Simulation summary

rhombohedral silver fulminate (AgCNO); the RPA on the volume (on r2SCAN's orbitals); RPA atomic volume: 16.38 Å3/atom [experiment: volume 16.27 Å³/atom (diffraction)]